DFT results

## fluorite-type YbF2
HSE results
theoretical E_g^dir: 2.02 eV

## Sb2Se3 (Pnma), 2D form, 2-layer-thick film
PBE+D3(BJ) results
cleavage energy: 0.56 J/m2

## AlGa2Sb3 (Imm2)
PBE0@PBE results
theoretical minimum direct band gap: 1.702 eV

## Cu3Au-type Cu3Pt
r²SCAN results
modulus of rigidity: 61 GPa
Young's modulus (Y): 166 GPa

## Gd4PbO4Br (P42/mmc)
r²SCAN+rVV10 results
ρ: 8.18 g/cm³
E_coh per atom: 6.29 eV per atom
N(E_F): 0.129 per eV per atom

## Ni3NaO6 (Cm)
r²SCAN+U results
maximum magnetic moment on an individual atom: 0.91 μB
spontaneous magnetization: 0.10 T
min(E_non-FM) − E_FM: 0.0 meV per magnetic atom

## β-GaSe, 2D form, number of layers: 1
PBE+D3(BJ) results
cleavage energy: 0.30 J/m2

## CoK3F6 (Cmmm)
r²SCAN+U results
V/N: 16.6 Å3/atom

## Li (Fm-3m)
GGA-PBEsol results
density of states within about 0.2 eV of the Fermi energy: 0.496 states/eV per atom
average Fermi velocity: 7.958 10⁵ m/s
G_VRH: 5.67 GPa
Young's modulus (Voigt–Reuss–Hill average): 14.96 GPa
elastic constant C11: 16.18 GPa
elastic constant C12: 12.46 GPa
experiment: Li (Im-3m): shear modulus = 4 GPa (298 K, Hill average of elastic constants measured by nanoindentation); Li (bcc, Im-3m): Young's modulus = 11.7 GPa

## D03 Fe3Ge
r²SCAN results
ρ: 8.38 g/cm³
energy above the convex hull of competing phases: 65 meV/atom
E_coh per atom: 4.48 eV per atom
N(E_F): 0.71 per eV per atom

## Sn2SbAs (P4/mmm)
GGA-PBEsol results
remark: doubtful: the cell and its end members may not have kept one structure
E_mix (ref. SnAs and SnSb, both Fm-3m): 40.11 meV/atom

## Ag5Te2Br (Pnma)
r²SCAN results
E_form: -0.19 eV per atom